crystal, space group, system, functional, calculated energy band gap [eV], observed
tetragonal PbAuF₃, I4/mmm, -, HSE06, 2.49, -
tetragonal KRh₄Zn₂P₂, I4/mmm, -, r²SCAN, 0.00, -
rhombohedral Tl₂BaS₂, R3̄m, -, an optimally tuned hybrid with spin-orbit coupling, 2.29, -
trigonal SrGaSiH, P3m1, -, HSE06@PBE, 0.88, -
MgAg4, I4/m, -, r²SCAN, 0.00, -
tetragonal SiS2, I-42d, -1.5% biaxial strain in the (001) plane, GW (G₀W₀@PBE), 4.16, -
Ga2PSb, P-4m2, P-4m2 order with 33% unlike pairs, HSE06@PBE, 0.94, -
cubic CdSe (cadmium selenide), Fm3̄m, -, HSE06, 0.35, "CdSe (α, P63mc): band gap = 1.74 eV (298 K)"
hexagonal Cs₂ThO₃ (cesium thorate), P6₃/mcm, -, HSE06, 3.73, -
zinc-blende AlAs, F-43m, -, GW (G₀W₀@PBE), 2.06, "band gap = 2.13 eV (zincblende, 300 K)"
cubic Lu₂NiRu, Fm3̄m, -, GGA-PBEsol, 0.00, -
cubic FeBe₂, Fd3̄m, -, GGA-PBE, 0.00, "FeBe2 (P63/mmc): band gap = 0 eV (a metal, no gap)"
Ba2AcN2Cl, Cm, -, HSE06, 1.54, -
rhombohedral ordered ZnSe₀.₈S₀.₂, R3m, -, HSE06, 2.46, "ZnSe0.8S0.2 (P63mc): band gap = 2.84 eV (nanostructure, UV-vis absorption edge)"
tetragonal BAsO₄ (boron arsenate), I4̄, lattice parameters set to BPO₄ values, GGA-PBEsol, 4.51, -
tetragonal Ti₂WRu₃, P4/mmm, -, GGA-PBE, 0.00, -